{"compound": "OsSe2", "space_group": "P4_2/mnm", "method": "MACE-MPA-0 (machine-learned potential)", "mean atomic volume [Å³ per atom]": 20.6, "experiment": "OsSe2 (Pa-3): volume = 17.52 Å³/atom (diffraction)"}
{"compound": "CsLiCdSe2", "space_group": "I-4m2", "method": "an optimally tuned hybrid with spin-orbit coupling", "computed bandgap energy [eV]": 3.30}
{"compound": "MgNi2B2O6", "space_group": "Pnnm", "method": "r2SCAN+U", "theoretical density [g cm⁻³]": 4.28, "energy above the convex hull of competing phases [meV/atom]": 18}
{"compound": "CuAu-ordered InGaP2", "space_group": "P-4m2", "system": "+2% biaxial strain in the (001) plane", "method": "GGA-PBEsol", "elastic tensor component C13 [GPa]": 52.43, "elastic tensor component C33 [GPa]": 98.69, "elastic tensor component C44 [GPa]": 51.49, "strain energy Es [meV/atom]": 5.847, "average in-plane normal stress (+ tensile, − compressive) [GPa]": 2.039, "Voigt-Reuss-Hill Poisson ratio ν_VRH": 0.259}
{"compound": "PbSi3O8", "space_group": "Immm", "method": "LDA", "remark": "doubtful: it includes the strain energy of another functional's geometry", "enthalpy of mixing ΔH_mix from the P42/mnm end members PbO2 and SiO2 [meV/atom]": 191.3}
{"compound": "AlLiO2", "space_group": "P4_12_12", "system": "+1.6% (001) biaxial strain", "method": "GGA-PBEsol", "static k value": 6.2}
{"compound": "MgPb2S2Se", "space_group": "I4/mmm", "method": "PET-OMAD-S (machine-learned potential)", "B0 [GPa]": 52}
{"compound": "BeSc3Si5", "space_group": "P-62m", "method": "r²SCAN", "theoretical density [g cm⁻³]": 3.28, "cohesive energy of the solid [eV/atom]": 4.86, "DOS at the Fermi level [per eV per atom]": 0.43}
{"compound": "NbHfC2", "space_group": "I4_1/amd", "method": "GGA-PBEsol", "formation energy per atom [eV/atom]": -0.83}
{"compound": "brucite MgH2O2", "space_group": "P-3m1", "system": "+2% (0001) biaxial strain", "method": "LDA", "strain energy Es [meV/atom]": 3.826, "average in-plane normal stress (+ tensile, − compressive) [GPa]": 4.283}
{"compound": "NaAs4O6Br", "space_group": "P-31m", "method": "r2SCAN+rVV10", "net magnetic moment μ [μB/atom]": 0.00}
{"compound": "FeLi2SiO4", "space_group": "P2_1/m", "method": "r2SCAN+U", "max. atomic moment [Bohr magnetons]": 3.40, "saturation magnetic polarisation Js [T]": 0.00, "min(E_non-FM) − EFM [meV per magnetic atom]": -13}
{"compound": "CrB-type NbB", "system": "uniaxially strained by +1% along [010]", "method": "GGA-PBE", "lowest optical-branch frequency at the BZ center (negative for an imaginary mode) [cm^-1]": 217.8}
{"compound": "LiTe2Cl3", "space_group": "C2/m", "method": "r2SCAN+D4", "frequency of the lowest-lying optical mode [cm^-1]": 26, "wavenumber of the highest vibrational mode at the Brillouin zone center with TO–LO splitting [cm^-1]": 380, "summed width of the hyperbolic frequency windows [cm^-1]": 250, "lowest IR-active phonon frequency [cm^-1]": 26}
{"compound": "Pb2K2O3", "space_group": "I2_13", "method": "r²SCAN", "theoretical density [g cm⁻³]": 5.95, "energy above the convex hull of competing phases [meV/atom]": -55, "cohesive energy of the solid [eV/atom]": 3.69, "experiment": "density = 5.98 g/cm³ (cubic)"}
{"compound": "Al3RhSc2", "space_group": "R-3m", "method": "r²SCAN", "net magnetic moment μ [μB/atom]": 0.00}
{"compound": "ZnCsP", "space_group": "P-6m2", "method": "HSE", "computed bandgap energy [eV]": 1.51}
{"compound": "B2 MoTa", "method": "GGA-PBE", "B0 [GPa]": 230}
{"compound": "TaHf3C4", "space_group": "Pm-3m", "method": "GGA-PBEsol", "modulus of rigidity (Hill average) [GPa]": 214.0, "aggregate Young's modulus Y (VRH) [GPa]": 511.5, "largest normal-mode wavenumber at the simulation cell's Brillouin-zone center [cm^-1]": 605.7, "enthalpy of mixing ΔH_mix from the Fm-3m end members TaC and HfC [meV/atom]": -24.90, "Voigt-Reuss-Hill Poisson ratio ν_VRH": 0.195, "isotropic aggregate VP [km s⁻¹]": 6.491}
{"compound": "gamma-TiAl", "space_group": "P4/mmm", "system": "at 10 GPa", "method": "EAM (force field)", "mean atomic volume [Å³ per atom]": 15.9}
{"compound": "AgMo3", "space_group": "P4/mmm", "method": "GGA-PBE", "mean atomic volume [Å³ per atom]": 16.3}
{"compound": "Bi2Se3", "space_group": "R-3c", "method": "r²SCAN", "theoretical density [g cm⁻³]": 6.91, "energy above the convex hull of competing phases [meV/atom]": 65, "cohesive energy of the solid [eV/atom]": 2.80, "experiment": "Bi2Se3 (R-3m): cohesive energy = 2.62 eV per atom (heats of formation); Bi2Se3 (hexagonal, R-3m): density = 7.5 g/cm³ (298 K)"}
{"compound": "SrKBr3", "space_group": "R-3", "method": "HSE", "computed Eg (direct) [eV]": 5.81}
{"compound": "BiIn2", "space_group": "Fm-3m", "method": "GGA-PBEsol", "mean atomic volume [Å³ per atom]": 33.3}
{"compound": "V2O5", "space_group": "C2/m", "system": "temperature: 300", "method": "r2SCAN+rVV10", "κ_lat along the highest-conductivity axis (T = 300 K, r2SCAN+rVV10) [W m-1 K-1]": 7.1, "minimum principal component of κph(300 K) from the BTE at the r²SCAN level [W m-1 K-1]": 0.89, "r2SCAN+rVV10 anisotropy ratio (max/min) of the lattice thermal conductivity at 300 K": 8.0, "κL (avg., isotopically pure, 300 K, r2SCAN-BTE) [W m-1 K-1]": 4.35, "mean phonon Γ/ω (r2SCAN+vdW, 300 K) [%]": 2.8, "Wigner coherence term as a fraction of the total lattice thermal conductivity at 300 K (r2SCAN, Boltzmann transport) [%]": 10}
{"compound": "ZrMo4Tc4", "space_group": "I4/mmm", "method": "r²SCAN", "theoretical density [g cm⁻³]": 10.23, "energy above the convex hull of competing phases [meV/atom]": 118, "cohesive energy of the solid [eV/atom]": 5.93, "DOS at the Fermi level [per eV per atom]": 0.70}
{"compound": "MoTaN2", "space_group": "P6_3/mmc", "method": "BLYP", "density of electronic states g(E) within roughly 0.2 eV on either side of the Fermi level [states/eV per atom]": 0.291}
{"compound": "PtRb2N2", "space_group": "Immm", "method": "r2SCAN+rVV10", "formation energy per atom [eV/atom]": -0.01}
{"compound": "(111) beta-Co surface", "system": "NM calculation", "method": "GGA-PBE", "electron work function [eV]": 5.21, "experiment": "Co (fcc, Fm-3m): work function = 5 eV"}
{"compound": "W4S3O5", "space_group": "Cm", "system": "ultrathin sheet, 2L", "method": "PBE+D3(BJ)", "cleavage energy Ecl [J/m^2]": 0.47}
{"compound": "ZnCsH3", "space_group": "Immm", "method": "r2SCAN+rVV10", "formation energy per atom [eV/atom]": -0.23}
{"compound": "LaLi3As2", "space_group": "P-3m1", "method": "r2SCAN+rVV10", "formation energy per atom [eV/atom]": -1.18}